First-principles data

Nb2Ir2InSb (space group I-42d) was studied in r2SCAN, where its elastic constant (C11) equals 278 GPa, its elastic constant (C12) equals 137 GPa, its elastic constant (C13) equals 138 GPa, its elastic constant (C33) equals 276 GPa, its elastic constant (C44) equals 77.7 GPa and its elastic constant (C66) equals 78.5 GPa. cubic potassium barium iodide (K6BaI8) (space group Fm-3m, No. 225) was studied in r²SCAN+rVV10, where its electrons per atom (filled shells, K 3p) equals 6.0, its band centre from the valence band top (filled shells, K 3p) equals -12.26 eV, its electrons per atom (filled shells, Ba 5p) equals 6.0, its band centre from the valence band top (filled shells, Ba 5p) equals -11.65 eV, its electrons per atom (filled shells, I 5p) equals 5.7 and its band centre from the valence band top (filled shells, I 5p) equals -0.58 eV. Within B3LYP, alpha-SnS is found to have a theoretical least direct gap of 2.67 eV. In experiments on SnS (Pnma), the smallest direct gap is 1.23 eV (20 K, photoreflectance). Within PBEsol, orthorhombic Mo-Fe compound MoFe3 (space group Cmcm, No. 63) is found to have a density of states within about 0.4 eV of the Fermi level of 1.028 states/eV per atom, a spin polarisation near the Fermi level of -6.66 % and a largest spin moment on one atom of 2.317 μB. Ni6SbAs (space group P4/mmm) was studied in r2SCAN, where its states at the Fermi level per eV per atom of its element (Ni 3d) equals 0.95, its states at the Fermi level per eV per atom of its element (Sb 5s) equals 0.042, its states at the Fermi level per eV per atom of its element (Sb 5p) equals 0.45, its states at the Fermi level per eV per atom of its element (As 4s) equals 0.045 and its states at the Fermi level per eV per atom of its element (As 4p) equals 0.55. Within r²SCAN+rVV10, orthorhombic barium yttrium indium sulfide (Ba2YInS5) (space group Cmc21, No. 36) is found to have an elastic constant (C44) of 24.7 GPa, an elastic constant (C55) of 36.2 GPa and an elastic constant (C66) of 30.7 GPa. Within r²SCAN+D3(BJ)-ATM, the point defect V_Ti⁰ in monoclinic titanium aluminum chloride (TiAl2Cl8) (space group C2/c, No. 15) (44-site supercell) is found to have a theoretical widest gap near the Fermi level of 1.042 eV and a theoretical gap between filled and empty levels of 0.065 eV. The point defect Pb_Hf in Hf16.67O66.67Si16.67 glass (site-averaged) was studied in HSE06 (remark: this method missed its lab check; a learned potential made the glass; only 3 of 6 sites gave a value), where its vertical level above valence band (charge +1 to 0) equals 2.08 eV and its vertical level below conduction band (charge +1 to 0) equals 3.84 eV.